{"compound": "ScInZn2Rh2O8", "space_group": "C2/m", "method": "r²SCAN", "cell volume per atom [Å³ per atom]": 11.6}
{"compound": "ordered Hg₀.₅Mg₀.₅Te", "space_group": "#156", "method": "PET-OMat-S (machine-learned potential)", "cell volume per atom [Å³ per atom]": 35.7}
{"compound": "GaLa₂", "space_group": "#62", "method": "r²SCAN", "cell volume per atom [Å³ per atom]": 29.6}
{"compound": "Be₁₇Os₃", "space_group": "#204", "method": "r²SCAN", "cell volume per atom [Å³ per atom]": 9.1}
{"compound": "IrYAsO", "space_group": "#129", "method": "r²SCAN", "cell volume per atom [Å³ per atom]": 16.3}
{"compound": "CuHf2As3", "space_group": "P-4m2", "method": "GGA-PBEsol", "cell volume per atom [Å³ per atom]": 17.5}
{"compound": "In₃HgIr₄", "space_group": "#123", "method": "MACE-MPA-0 (machine-learned potential)", "remark": "doubtful: it relaxed to a cell whose proportions differ from the given one's by over 8%", "cell volume per atom [Å³ per atom]": 17.2}
{"compound": "tetragonal SnSrO₃", "space_group": "#140", "method": "r²SCAN", "cell volume per atom [Å³ per atom]": 13.2, "expt.": "SnSrO3 (Pnma): volume = 13.07 Å³/atom (diffraction)"}
{"compound": "BSiAsN₄", "space_group": "#146", "method": "r²SCAN", "cell volume per atom [Å³ per atom]": 12.9}
{"compound": "In3GaAlAs5", "space_group": "R3m", "method": "GGA-PBEsol", "cell volume per atom [Å³ per atom]": 26.0}
{"compound": "ZnPd₂La₇", "space_group": "#127", "method": "r²SCAN", "cell volume per atom [Å³ per atom]": 30.8}
{"compound": "CrBaP₂O₇", "space_group": "#2", "method": "r²SCAN+U", "cell volume per atom [Å³ per atom]": 13.3, "expt.": "volume = 13.11 Å³/atom (diffraction)"}
{"compound": "zinc blende CdTe", "space_group": "#216", "system": "at 2 GPa", "method": "AM05", "cell volume per atom [Å³ per atom]": 33.6, "expt.": "CdTe (F-43m) at ambient pressure: volume = 34.01 Å³/atom (diffraction)"}
{"compound": "InCo₈Hf₃", "space_group": "#156", "method": "r²SCAN", "cell volume per atom [Å³ per atom]": 13.7}
{"compound": "GaIn₅Se₃S₃", "space_group": "#156", "method": "PET-OMAD-S+D3(BJ) (machine-learned potential)", "cell volume per atom [Å³ per atom]": 25.2}
{"compound": "Cu₅Pt", "space_group": "#123", "method": "GGA-PBEsol", "cell volume per atom [Å³ per atom]": 12.0}
{"compound": "Bi6ZnP2O14F2", "space_group": "C2/c", "method": "r²SCAN", "cell volume per atom [Å³ per atom]": 14.8}
{"compound": "BiP₅O₁₄", "space_group": "#62", "method": "r²SCAN", "cell volume per atom [Å³ per atom]": 13.0}
{"compound": "Mg3IrAg2", "space_group": "Cmmm", "method": "r²SCAN", "cell volume per atom [Å³ per atom]": 16.8}
{"compound": "SrSb", "space_group": "#71", "method": "GGA-PBEsol", "cell volume per atom [Å³ per atom]": 38.2}
{"compound": "MoTl₆O₁₂", "space_group": "#148", "method": "revPBE0", "cell volume per atom [Å³ per atom]": 13.6}
{"compound": "ScZnGe2", "space_group": "I4/mmm", "method": "r²SCAN", "cell volume per atom [Å³ per atom]": 17.2}
{"compound": "Nb₃BiO₉", "space_group": "#7", "method": "HSE", "cell volume per atom [Å³ per atom]": 12.9}
{"compound": "Sr₄SbPBr₂", "space_group": "#119", "system": "at 2 GPa", "method": "r²SCAN", "cell volume per atom [Å³ per atom]": 32.2}